Calculated properties

We ran r2SCAN+rVV10 on C8H14CuN4O8 (space group P2_1/c) and found that its total magnetic moment per atom is 0.03 Bohr magnetons per atom.
We ran DFT (r2SCAN) on Ca2ZnCrN4 (space group Pmn21) (remark: elastically unstable) and found that its C11 is 232 GPa, its C12 is 83.2 GPa, its C13 is 64.8 GPa, its C22 is 204 GPa, its C23 is 77.5 GPa and its C33 is 190 GPa.
When Ni2ScCaSi4 (space group Amm2) is calculated with DFT (r2SCAN), the Ca 3d PDOS at EF (states/eV/Ca atom) is 0.25, the Sc 3d PDOS at EF (states/eV/Sc atom) is 0.60, the Ni 3d PDOS at EF (states/eV/Ni atom) is 0.31 and the Si 3p PDOS at EF (states/eV/Si atom) is 0.21.
When PtRuCrMo (space group Pmmm) is calculated with DFT (r2SCAN), the CIELAB lightness L* is 85, the a* (CIELAB colour) is 0.00, the CIE b* is 1 and the CIELAB chroma C* is 1.
Experimentally, V2O5 (Pmmn) has a smallest direct gap of 2.3 eV (powder, diffuse reflectance). We ran GW (G0W0 from r2SCAN) on B-V2O5 (space group C2/c) and found that its calculated lowest direct bandgap is 2.65 eV, its Z_VBM is 0.70 and its QP renormalization factor Z_CBM is 0.71.
When Nb2CrO6 (space group C2/c) is calculated with r2SCAN+U shifted to the HSE06 gap, the long-wavelength refractive index is 2.24, the ε_inf is 5.03, the optical constant n at 589 nm is 2.37, the optical anisotropy Δn in the long-wavelength limit is 0.159, the Δn at 589 nm is 0.257 and the Abbe no. is 9.2.
We ran r2SCAN+U on VMg2O4 (space group I4_1/amd) and found that its total magnetic moment per atom is 0.14 Bohr magnetons per atom.
Experimentally, Fe (Im-3m) has a mean surface energy of 1.95 J/m² (in ultra high vacuum or helium). We ran DFT (r2SCAN) on bcc Fe and found that its average surface energy of the equilibrium crystal shape is 2.529 J/m2, its flatness of the minimum-surface-energy crystal shape is 1, its degree of elongation of the equilibrium particle shape is 1, its sphericity Ψ of the equilibrium particle shape is 0.98 and its formation energy ΔEf for a 5 nm crystallite is 0.227 eV per atom.